Computed values

Crystal & Space group & Functional & Result & expt. \\
\hline
orthorhombic ZrRuAl & Cmcm, no. 63 & DFT (r2SCAN) & G-modulus 68.4 GPa; elastic modulus (E) 180 GPa; lateral contraction ratio ν 0.32; crystal density 7.08 g/cc; bulk modulus (K) 162 GPa; Ranganathan–Ostoja-Starzewski anisotropy index 0.72 & - \\
tetragonal Ba$_5$MgAg$_4$ & P4/mmm, no. 123 & DFT (r2SCAN) & G-modulus 11.8 GPa; elastic modulus (E) 30.2 GPa; lateral contraction ratio ν 0.28; crystal density 5.35 g/cc; bulk modulus (K) 23.3 GPa; Ranganathan–Ostoja-Starzewski anisotropy index 0.06 & - \\
orthorhombic LiCa$_2$Cu$_2$ & Cmmm, no. 65 & DFT-PBEsol & G-modulus 15 GPa; elastic modulus (E) 40 GPa & - \\
tetragonal CuGa$_2$AsS$_2$ & I$\bar{4}$m2, no. 119 & r²SCAN+rVV10 & G-modulus 41 GPa; elastic modulus (E) 105 GPa & - \\
tetragonal Ba$_3$RuO$_7$ & P4/mbm, no. 127 & DFT (r2SCAN) & G-modulus 32.9 GPa; elastic modulus (E) 87.2 GPa; lateral contraction ratio ν 0.33; crystal density 6.04 g/cc; bulk modulus (K) 82.1 GPa; Ranganathan–Ostoja-Starzewski anisotropy index 2.5 & - \\
hexagonal Y$_6$MoSb$_2$ & P$\bar{6}$2m, no. 189 & r²SCAN+rVV10 & G-modulus 38.6 GPa; elastic modulus (E) 95.9 GPa; lateral contraction ratio ν 0.24; crystal density 5.80 g/cc; bulk modulus (K) 61.1 GPa & - \\
orthorhombic Li$_2$ZnGeO$_4$ (lithium zinc germanate) & Pmn2$_1$, no. 31 & DFT (r2SCAN) & G-modulus 46.4 GPa; elastic modulus (E) 120 GPa; lateral contraction ratio ν 0.29; crystal density 4.19 g/cc; bulk modulus (K) 93.9 GPa; Ranganathan–Ostoja-Starzewski anisotropy index 0.21 & - \\
AgCu3O2 & R-3m & DFT (r2SCAN) & G-modulus 9.4 GPa; elastic modulus (E) 27.2 GPa; lateral contraction ratio ν 0.45; crystal density 6.48 g/cc; bulk modulus (K) 84.5 GPa; Ranganathan–Ostoja-Starzewski anisotropy index 1.7 & - \\
triclinic TlBi$_{25}$O$_{39}$ & P1, no. 1 & r²SCAN+rVV10 & G-modulus 35 GPa; elastic modulus (E) 89 GPa & - \\
Sc3GeN & Pm-3m & DFT (r2SCAN) & G-modulus 87.3 GPa; elastic modulus (E) 212 GPa; lateral contraction ratio ν 0.21; crystal density 4.48 g/cc; bulk modulus (K) 123 GPa; Ranganathan–Ostoja-Starzewski anisotropy index 0.07 & - \\
trigonal CsTl$_2$Fe$_3$O$_6$ & P321, no. 150 & r²SCAN+rVV10 & G-modulus 25 GPa; elastic modulus (E) 67 GPa & - \\
cubic SrAg$_3$O$_4$ & Pm$\bar{3}$n, no. 223 & DFT (r2SCAN) & G-modulus 33.9 GPa; elastic modulus (E) 93.5 GPa; lateral contraction ratio ν 0.38; crystal density 7.09 g/cc; bulk modulus (K) 129 GPa; Ranganathan–Ostoja-Starzewski anisotropy index 0.03 & - \\
BaAg2Bi2O6 & C2/m & DFT (r2SCAN) & G-modulus 12.9 GPa; elastic modulus (E) 36.5 GPa; lateral contraction ratio ν 0.41; crystal density 6.48 g/cc; bulk modulus (K) 68.2 GPa; Ranganathan–Ostoja-Starzewski anisotropy index 20 & - \\
monoclinic KNa$_2$PO$_4$ & P2$_1$/c, no. 14 & DFT (r2SCAN) & G-modulus 22 GPa; elastic modulus (E) 56 GPa & - \\
orthorhombic holmium aluminate & - & DFT (r2SCAN) & G-modulus 128 GPa; elastic modulus (E) 321 GPa & - \\
hexagonal MnNiGa & - & DFT (r2SCAN) & G-modulus 67.5 GPa; elastic modulus (E) 174 GPa; lateral contraction ratio ν 0.29; crystal density 7.83 g/cc; bulk modulus (K) 137 GPa; Ranganathan–Ostoja-Starzewski anisotropy index 0.39 & bulk modulus = 93.7 GPa (hexagonal, low-pressure, 300 K, synchrotron powder XRD in diamond anvil cell) \\
trigonal AgZn$_2$InSe$_4$ & P$\bar{3}$m1, no. 164 & r²SCAN+rVV10 & G-modulus 16 GPa; elastic modulus (E) 44 GPa & - \\
cubic KPtO$_3$ & Pn$\bar{3}$, no. 201 & DFT (r2SCAN) & G-modulus 46 GPa; elastic modulus (E) 119 GPa & - \\
hexagonal BaPtTe & P$\bar{6}$m2, no. 187 & r²SCAN+rVV10 & G-modulus 30.2 GPa; elastic modulus (E) 78.6 GPa; lateral contraction ratio ν 0.30; crystal density 8.89 g/cc; bulk modulus (K) 62.7 GPa; Ranganathan–Ostoja-Starzewski anisotropy index 0.37 & - \\
rhombohedral Ba$_2$Pd$_6$AuBi & R$\bar{3}$, no. 148 & DFT (r2SCAN) & G-modulus 18.1 GPa; elastic modulus (E) 50.5 GPa; lateral contraction ratio ν 0.40; crystal density 9.39 g/cc; bulk modulus (K) 83.0 GPa; Ranganathan–Ostoja-Starzewski anisotropy index 2.4 & - \\
YScRuAg & P4mm & DFT (r2SCAN) & G-modulus 39.6 GPa; elastic modulus (E) 104 GPa; lateral contraction ratio ν 0.32; crystal density 7.15 g/cc; bulk modulus (K) 94.0 GPa; Ranganathan–Ostoja-Starzewski anisotropy index 0.38 & - \\
spinel tin(IV) nitride & - & DFT (r2SCAN) & G-modulus 107 GPa; elastic modulus (E) 270 GPa; lateral contraction ratio ν 0.26; crystal density 7.42 g/cc; bulk modulus (K) 187 GPa; Ranganathan–Ostoja-Starzewski anisotropy index 0.59 & shear modulus = 64 GPa (γ, spinel, nanoindentation), density = 7.42 g/cm³ (γ, spinel), bulk modulus = 158 GPa (powder, high-pressure X-ray diffraction in argon) \\
Pt3In2Sn2 & C2/m & DFT (r2SCAN) & G-modulus 35.9 GPa; elastic modulus (E) 97.7 GPa; lateral contraction ratio ν 0.36; crystal density 12 g/cc; bulk modulus (K) 113 GPa; Ranganathan–Ostoja-Starzewski anisotropy index 0.91 & - \\
Ni3Sn & Pmmn & DFT (r2SCAN) & G-modulus 66.6 GPa; elastic modulus (E) 179 GPa; lateral contraction ratio ν 0.34; crystal density 9.76 g/cc; bulk modulus (K) 188 GPa; Ranganathan–Ostoja-Starzewski anisotropy index 0.27 & - \\
GdAsTe & Pnma & r²SCAN+rVV10 & G-modulus 47.2 GPa; elastic modulus (E) 116 GPa; lateral contraction ratio ν 0.22; crystal density 7.79 g/cc; bulk modulus (K) 69.8 GPa; Ranganathan–Ostoja-Starzewski anisotropy index 0.27 & - \\
ZrTi2Pt4Sb4 & I-42m & DFT (r2SCAN) & G-modulus 50.6 GPa; elastic modulus (E) 134 GPa; lateral contraction ratio ν 0.33; crystal density 9.98 g/cc; bulk modulus (K) 129 GPa; Ranganathan–Ostoja-Starzewski anisotropy index 0.27 & - \\
trigonal ordered Cd$_{0.2}$Zn$_{0.8}$Te & P3m1, no. 156 & r²SCAN+rVV10 & G-modulus 21 GPa; elastic modulus (E) 56 GPa & - \\
WMo3Te4Se4 & P3m1 & r²SCAN+rVV10 & G-modulus 33.1 GPa; elastic modulus (E) 79.9 GPa; lateral contraction ratio ν 0.21; crystal density 7.80 g/cc; bulk modulus (K) 36.4 GPa; Ranganathan–Ostoja-Starzewski anisotropy index 2.9 & - \\
monoclinic Zn$_3$OF$_4$ & Cc, no. 9 & DFT (r2SCAN) & G-modulus 27.1 GPa; elastic modulus (E) 74.7 GPa; lateral contraction ratio ν 0.38; crystal density 5.15 g/cc; bulk modulus (K) 99.9 GPa; Ranganathan–Ostoja-Starzewski anisotropy index 0.53 & - \\
monoclinic C$_8$H$_{10}$K$_2$O$_{10}$ & P2$_1$/c, no. 14 & r²SCAN+rVV10 & G-modulus 15.1 GPa; elastic modulus (E) 38.6 GPa; lateral contraction ratio ν 0.28; crystal density 1.99 g/cc; bulk modulus (K) 24.8 GPa; Ranganathan–Ostoja-Starzewski anisotropy index 1.7 & - \\
Zr2S & P-3m1 & DFT (r2SCAN) & G-modulus 53.2 GPa; elastic modulus (E) 140 GPa; lateral contraction ratio ν 0.32; crystal density 5.84 g/cc; bulk modulus (K) 127 GPa; Ranganathan–Ostoja-Starzewski anisotropy index 2.0 & - \\
trigonal Hf$_3$IrZn$_2$ & P$\bar{3}$m1, no. 164 & DFT (r2SCAN) & G-modulus 32.6 GPa; elastic modulus (E) 91.4 GPa; lateral contraction ratio ν 0.40; crystal density 13.5 g/cc; bulk modulus (K) 153 GPa; Ranganathan–Ostoja-Starzewski anisotropy index 5.4 & - \\